Calculated properties

compound  symmetry  case  method  remark  result  measured
orthorhombic PdPt intermetallic  Pmmn  -  DFT (r2SCAN)  -  average interband contribution to Im(ε) in the 800–2500 nm range 55  -
monoclinic InTaO4 (010)/hexagonal ZnO (10-10) heterostructure  -  -  r²SCAN+rVV10 with HSE06 band edges  -  VBM of the film relative to the substrate -1.26 eV; CBM of the film relative to the substrate 1.57 eV  -
orthorhombic actinium scandium oxide (AcScO3)  Imma  -  DFT (r2SCAN)  -  energy spacing of the two uppermost valence bands 0.07 eV  -
CaGe(BO3)2  R-3  Li on Ca's site  DD-RSH-CAM  further charges may be stable  trap level Et − Ev (0/−) 2.67 eV; trap depth Ec − Et (0/−) 6.31 eV  -
orthorhombic Ta7W intermetallic  Cmmm  -  DFT (r2SCAN)  -  crystallographic density Dx 16.98 g/cm^3; average distance from each atom to its closest neighbor 2.824 Å; cell parameter a 6.572 Å; b lattice parameter 13.16 Å; lattice constant c 3.282 Å; average nearest-neighbor distance at the 8-coordinate W site 2.801 Å  -
monoclinic Sc2OSe2  C2/m  -  DFT (r2SCAN)  -  stiffness coefficient c44 29.4 GPa; stiffness coefficient c55 29.9 GPa; stiffness coefficient c66 37.9 GPa; stiffness coefficient c15 1.2 GPa; stiffness coefficient c25 -6.5 GPa; stiffness coefficient c35 9.9 GPa  -
monoclinic zirconium manganese silicide (ZrMn10Si2)  P2_1  -  DFT (r2SCAN)  -  net spin moment 0.09 μB/atom  -
rhombohedral Ge2SeS  R3m  -  G0W0 with spin-orbit coupling  -  calculated energy gap 0.58 eV  Ge2SeS (alloy, Pnma): band gap = 1.28 eV (optical absorption)
orthorhombic hafnium tin selenide (HfSnSe3)  Pnma  -  r²SCAN+rVV10  -  me* (DOS) 2.1 m_0; 300 K effective density of conduction-band states NC 7.5e+19 per cm³; energy separation between the two lowest conduction bands 0.00 eV; hole effective mass 0.64 m_0; DOS effective mass m*_DOS (holes) 1.1 m_0; 300 K effective density of valence-band states NV 2.9e+19 per cm³  -
rhombohedral cesium chloride (CsCl3)  R-3m  -  r²SCAN+rVV10 shifted to the HSE06 gap  -  calculated offset of the absorption onset above the band gap 0.16 eV; photon energy at which the direct absorption coefficient reaches 10 μm⁻¹ 4.06 eV; coefficient of direct absorption for 589 nm light 0.00 per μm; theoretical maximum power conversion efficiency of a 0.5 μm thick solar cell from direct absorption 0.0 %  -
monoclinic sodium copper cobalt oxide (NaCuCoO4)  P2/m  -  hybrid DFT (HSE06)  -  calculated energy gap 0.21 eV  -
cubic Sc3ZrAu4 intermetallic  Im-3m  gap: HSE06, wavelength: 248, period: 100, width: 30, height: 150  Meep, on r²SCAN  -  wire-grid extinction ratio (ER) at λ = 248 nm 44.2 dB; wire-grid transmittance T at λ = 248 nm 43 %  -
orthorhombic Y3Ga intermetallic  Immm  -  DFT (r2SCAN)  -  Vzz(Ga) -0.43 ×10²¹ V/m²; (Vxx − Vyy)/Vzz at the Ga site 0.79; modulus of the gallium nuclear quadrupole coupling e²Qq/h 1.77 MHz; max. NQR freq. (Ga) 0.973 MHz  -
SiAsSe  Pnna  -  HSE06+D3  -  calculated energy gap 2.61 eV  -
monoclinic CoNiIr2 intermetallic  Cm  -  DFT (r2SCAN)  -  magnitude of ms(Co) with SOC 1.90 μB; magnitude of ms(Ni) with SOC 0.44 μB; magnitude of ms(Ir) with SOC 0.16 μB  -
triclinic C14H15N5O  P-1  -  r²SCAN+rVV10  -  Vzz(O) -14.9 ×10²¹ V/m²; (Vxx − Vyy)/Vzz at the O site 0.28; modulus of the oxygen nuclear quadrupole coupling e²Qq/h 9.23 MHz; max. NQR freq. (O) 2.73 MHz  -
monoclinic Ba2Ag2In intermetallic  C2/m  -  DFT (r2SCAN)  -  Vzz(In) -6.92 ×10²¹ V/m²; (Vxx − Vyy)/Vzz at the In site 0.65; modulus of the indium nuclear quadrupole coupling e²Qq/h 129 MHz; max. NQR freq. (In) 20.8 MHz  -
orthorhombic titanium niobium carbide (TiNb3C4)  Cmmm  -  PBEsol with the coupling to phonons  -  γ 10.77 mJ/(mol K²)  -
Ba3Ho2OsO9  P-3m1  -  DFT (r2SCAN)  4f levels left out  D(EF) with spin-orbit interaction 0.19 per eV per atom  -
orthorhombic Ca2MgBi2 intermetallic  Cmc2_1  holes in the valence band  HSE06 + spin-orbit coupling  -  S (900 K, doping 1e+19 cm⁻³) 129 uV/K; S (900 K, doping 1e+20 cm⁻³) 128 uV/K  -
monoclinic barium lanthanum bismuth oxide (Ba2LaBiO6)  C2/m  Sm substituting for La, at the chemical potential limit most favorable to the defect  r²SCAN with HSE06 band edges  further charges may be stable  formation energy E_f of the defect with charge 0 for a Fermi level at the top of the valence band 0.10 eV  -
amorphous ZrO2  -  interstitial Cu, mean over sites  hybrid DFT (HSE06)  this method missed its lab check; a learned potential made the glass  unrelaxed charge transition level from E_VBM, +3 → +2 in the +3 geometry 1.99 eV; vertical trap depth below the conduction band edge for q = +3 → +2 3.22 eV; unrelaxed charge transition level from E_VBM, +2 → +1 in the +2 geometry 3.77 eV; vertical trap depth below the conduction band edge for q = +2 → +1 1.44 eV; unrelaxed charge transition level from E_VBM, +1 → +2 in the +1 geometry 0.71 eV; vertical trap depth below the conduction band edge for q = +1 → +2 4.50 eV  -
CsNaGa2Cl8  R-3  -  r²SCAN + spin-orbit coupling  -  SOC-induced valence-band spin splitting 0.00 meV; spin-splitting coefficient αVB 0.00 eV Å; conduction band spin-splitting energy 0.00 meV; conduction-band spin-splitting coefficient α 0.00 eV Å  -
tetragonal lanthanum manganese iridium silicide (La2MnIr4Si3)  P-4m2  -  DFT (r2SCAN)  -  stiffness coefficient c11 228 GPa; stiffness coefficient c12 153 GPa; stiffness coefficient c13 125 GPa; stiffness coefficient c33 234 GPa; stiffness coefficient c44 73.3 GPa; stiffness coefficient c66 67.6 GPa  -